Simulation summary

Rb₂SrHfO₄ (space group P2/c); r2SCAN+U ΔSCF, scaled to measurement; predicted lowest Ce³⁺ 4f → 5d excitation energy: 2.36 eV
CaYAlO₄ (space group I4mm); r2SCAN+U ΔSCF, scaled to measurement; predicted lowest Ce³⁺ 4f → 5d excitation energy: 3.23 eV
Sr₂Mg₂ON₂ (space group R3̄m); r2SCAN+U ΔSCF, scaled to measurement; predicted lowest Ce³⁺ 4f → 5d excitation energy: 2.20 eV
YAl₂BO₆ (space group P2₁/c); r2SCAN+U ΔSCF, scaled to measurement; predicted lowest Ce³⁺ 4f → 5d excitation energy: 3.86 eV
Cs₃YI₆ (space group P2₁/c); PBEsol ΔSCF, scaled to measurement; predicted lowest Ce³⁺ 4f → 5d excitation energy: 3.45 eV
chalcopyrite CaGeN₂; r2SCAN+U ΔSCF, scaled to measurement; predicted lowest Ce³⁺ 4f → 5d excitation energy: 2.83 eV